Within r²SCAN, BaZn₆Al₂ [R-3m] is found to have a net magnetic moment μ of 0.00 μB per atom.

Within r²SCAN, LaAlSi [I41md] is found to have a mean atomic volume of 23.0 Å3/atom.

Within r²SCAN, Ti2Fe3OsSi2 [R3m] is found to have a ΔEf of -0.55 eV per atom.

ZrWN [P4/nmm] was studied in GGA-PBEsol, where its DOS within ~0.2 eV of EF equals 0.872 states/eV per atom, its free-carrier plasma energy averaged over all directions equals 4.105 eV, its free-carrier plasma energy in the ab plane equals 4.506 eV, its Drude ħω_p (c-axis component) equals 3.154 eV, its orientation-averaged ρλ product equals 9.844 10⁻¹⁶ Ω m² and its basal-plane resistivity scaling figure of merit (ρ0λ) equals 8.481 10⁻¹⁶ Ω m².

Within GW (G₀W₀@HSE06), CaAl₂As₂ [R-3m] (start: HSE06) is found to have a computed bandgap energy of 1.23 eV.

Within GGA-PBEsol, Ga₂AlBN₄ [P-42m] is found to have a static εr of 10.4.

MgO (12 GPa) was studied in GW (G₀W₀@PBE), where its computed minimum vertical band gap equals 8.046 eV. In the lab, MgO (Fm-3m) at ambient pressure shows a band gap of 7.77 eV (reflectance).

B2 CoAl [Pm-3m] was studied in WC (remark: doubtful), where its average band velocity magnitude at EF equals 2.970 10⁵ m/s.